Formula  Symmetry  Theory  Remark  Result  measured
Sr2CoTeO6  P21/c  r²SCAN+U  -  largest atomic moment 2.61 μB; magnetisation 0.00 T; lead of parallel spins over the best other order -13 meV per magnetic atom  ordered moment = 2.15 μB (for Co, 2.9 K, neutron powder diffraction)
FeCo6  C2/m  r²SCAN+rVV10  -  largest atomic moment 2.95 μB; magnetisation 2.17 T; size of the spin polarisation at Fermi level 69 %; lead of parallel spins over the best other order 176 meV per magnetic atom  -
GeMoO₄  C2/m, monoclinic  r²SCAN0  -  largest atomic moment 0.67 μB; magnetisation 0.00 T  -
ZnFe₃(P₂O₇)₂  P2₁/c, monoclinic  r²SCAN+U  the magnetic order is undecided  largest atomic moment 3.44 μB; magnetisation 0.20 T; lead of parallel spins over the best other order -3 meV per magnetic atom  -
CoMoF7  P-1  r²SCAN+U+rVV10  the magnetic order is undecided  largest atomic moment 2.60 μB; magnetisation 0.00 T; lead of parallel spins over the best other order -12 meV per magnetic atom  -
SrCoSb₂S₅  Cmcm, orthorhombic  r2SCAN meta-GGA  -  largest atomic moment 2.27 μB; magnetisation 0.00 T; lead of parallel spins over the best other order -54.5 meV per magnetic atom  -
CsBeVS₃  P2₁/m, monoclinic  r2SCAN meta-GGA  -  largest atomic moment 1.74 μB; magnetisation 0.00 T; lead of parallel spins over the best other order -3 meV per magnetic atom  -
Co₃Zn₅  P4/mmm, tetragonal  r2SCAN meta-GGA  -  largest atomic moment 1.72 μB; magnetisation 0.54 T; size of the spin polarisation at Fermi level 5 %; lead of parallel spins over the best other order 23 meV per magnetic atom  -
TaMn₂Pt₉  P4/mmm, tetragonal  r2SCAN meta-GGA  -  largest atomic moment 4.15 μB; magnetisation 0.63 T; size of the spin polarisation at Fermi level 21 %; lead of parallel spins over the best other order 5 meV per magnetic atom  -
Sc₅O₂  C2/c, monoclinic  r2SCAN meta-GGA  -  largest atomic moment 0.27 μB; magnetisation 0.00 T; size of the spin polarisation at Fermi level 0.00 %  -
Cu₂Be₂O₅  C2, monoclinic  r2SCAN meta-GGA  the magnetic order is undecided  largest atomic moment 0.60 μB; magnetisation 0.20 T; size of the spin polarisation at Fermi level 18 %; lead of parallel spins over the best other order -25 meV per magnetic atom  -
GeV₂Se₅  P-1, triclinic  r²SCAN+rVV10  -  largest atomic moment 1.59 μB; magnetisation 0.20 T; size of the spin polarisation at Fermi level 99 %; lead of parallel spins over the best other order 5 meV per magnetic atom  -
VFe₁₄Al  Cmmm, orthorhombic  r2SCAN meta-GGA  -  largest atomic moment 2.83 μB; magnetisation 2.06 T; size of the spin polarisation at Fermi level 23 %  -
Mn₃AsN  P-4m2, tetragonal  r2SCAN meta-GGA  -  largest atomic moment 3.73 μB; magnetisation 0.00 T; size of the spin polarisation at Fermi level 0.00 %; lead of parallel spins over the best other order -367 meV per magnetic atom  -
GaV₂O₄  I4₁/amd, tetragonal  r²SCAN+U  -  largest atomic moment 1.83 μB; magnetisation 0.00 T  -
V₂NiCu  I4/mmm, tetragonal  r2SCAN meta-GGA  -  largest atomic moment 0.85 μB; magnetisation 0.00 T; size of the spin polarisation at Fermi level 0.00 %; lead of parallel spins over the best other order -16 meV per magnetic atom  -
Gd₃As₂Te  P-3m1, trigonal  r2SCAN meta-GGA  the magnetic order is undecided  largest atomic moment 7.06 μB; magnetisation 0.00 T; size of the spin polarisation at Fermi level 0.00 %; lead of parallel spins over the best other order -12 meV per magnetic atom  -
SrLa₂CuO₅  C2/m, monoclinic  r2SCAN meta-GGA  -  largest atomic moment 0.45 μB; magnetisation 0.00 T; lead of parallel spins over the best other order -69 meV per magnetic atom  -
FeCoNi₃  Cmcm, orthorhombic  r2SCAN meta-GGA  -  largest atomic moment 3.07 μB; magnetisation 1.49 T; size of the spin polarisation at Fermi level 56 %; lead of parallel spins over the best other order 38 meV per magnetic atom  -
Ba₈Bi₄O₃  C2, monoclinic  r²SCAN+rVV10  -  largest atomic moment 0.02 μB; magnetisation 0.02 T; size of the spin polarisation at Fermi level 17 %  -
NiTiGe₂O₇  P1, triclinic  r²SCAN+U  -  largest atomic moment 1.71 μB; magnetisation 0.00 T; lead of parallel spins over the best other order -1 meV per magnetic atom  -
KLiTiF₅  P4/nmm, tetragonal  r²SCAN+U  -  largest atomic moment 0.66 μB; magnetisation 0.00 T; lead of parallel spins over the best other order -16 meV per magnetic atom  -
TcTe₇S₄O₂₈  P1, triclinic  r²SCAN+rVV10  the magnetic order is undecided  largest atomic moment 1.59 μB; magnetisation 0.06 T; lead of parallel spins over the best other order 0.0 meV per magnetic atom  -
CsCl-type GdAl  -  r2SCAN meta-GGA  -  largest atomic moment 7.28 μB; magnetisation 0.00 T; size of the spin polarisation at Fermi level 0.00 %; lead of parallel spins over the best other order -56.6 meV per magnetic atom  -